Simulation summary

Crystal & Symmetry & System & Method & Remark & Result & measured \\
\hline
monoclinic ZrO2 & P21/c & Mg on Zr's site next to Sr on Zr's site & DFT (r2SCAN) & the host may rearrange around Mg_Zr–Sr_Zr(-2) & transition level ε(2-/4-) measured from the VBM 1.44 eV & - \\
Sr$_{4}$CmTi$_{5}$O$_{15}$ & C2/m & - & hybrid DFT (HSE06) & - & largest absolute local magnetic moment on Cm (within atomic spheres) 6.71 μB; size of the largest magnetic moment inside any titanium atomic sphere 0.13 μB & - \\
MgK$_{2}$Cl$_{2}$I$_{2}$ & I4/mmm & - & DFT (PBEsol) & - & static dielectric constant ε$_{0}$ 8 & - \\
InZnRbCl$_{6}$ & P$\bar{3}$1c & - & r2SCAN+rVV10 & - & Rb 4p orbital occupancy per atom 6.0; VBM-referenced center of mass of the occupied Rb 4p partial DOS -8.29 eV; Zn 3d orbital occupancy per atom 10; VBM-referenced center of mass of the occupied Zn 3d partial DOS -4.61 eV; In 5s orbital occupancy per atom 0.8; VBM-referenced center of mass of the occupied In 5s partial DOS -5.97 eV & - \\
C22H10Cl4N2 & P-1 & at 4 GPa & r2SCAN+D3(BJ) & - & volume 10 Å³ per atom & C22H10Cl4N2 (P-1) at ambient pressure: volume = 12.57 Å³/atom (174 K, diffraction) \\
Co$_{12}$YB$_{6}$ & R$\bar{3}$m & - & DFT (r2SCAN) & - & μ_0M_s 0.60 T; spin polarization at the Fermi level -29 % & saturation moment per atom = 0.342 μB (SrNi12B6 type, 4.2 K) \\
SrLa3Se4 & Cmmm & - & r2SCAN+rVV10 & - & spectral reflectance R(λ) at 450 nm 7 %; spectral reflectance R(λ) at 550 nm 23 %; spectral reflectance R(λ) at 633 nm 20 %; spectral reflectance R(λ) at 650 nm 20 % & - \\
Ni$_{2}$BaSiO$_{6}$ & R$\bar{3}$m & - & r2SCAN+U & the magnetic order is undecided & site magnetic moment (max.) 1.68 μB; μ_0M_s 0.04 T; magnitude of the spin polarisation P at the Fermi energy 55 %; energy by which FM order is favored over the best competing order -4 meV per magnetic atom & - \\
LaNi3Cu2 & P6/mmm & - & DFT (r2SCAN) & - & density of states within about 0.2 eV of the Fermi energy 0.550 states/eV per atom & - \\
V$_{3}$B$_{4}$ (001)/Ba$_{2}$Bi$_{2}$O$_{5}$ (100) Schottky contact & - & - & r2SCAN+rVV10 with HSE06 band edges & this method failed a lab check: a barrier's change between two metals on one substrate & electron injection barrier 0.83 eV; hole injection barrier 1.89 eV & - \\
IrFeMn$_{2}$ & I4/mmm & - & r2SCAN + spin-orbit coupling & - & μ$_{orb}$ of Mn (spins ∥ a) 0.041 μB; μ$_{orb}$ of Fe (spins ∥ a) 0.060 μB; μ$_{orb}$ of Fe (spins ∥ c) 0.067 μB; μ$_{orb}$ of Ir (spins ∥ c) 0.002 μB & - \\
Zr3Ni2RhZn3 & P-62m & - & DFT (r2SCAN) & - & calculated electronic band gap 0.0 eV & - \\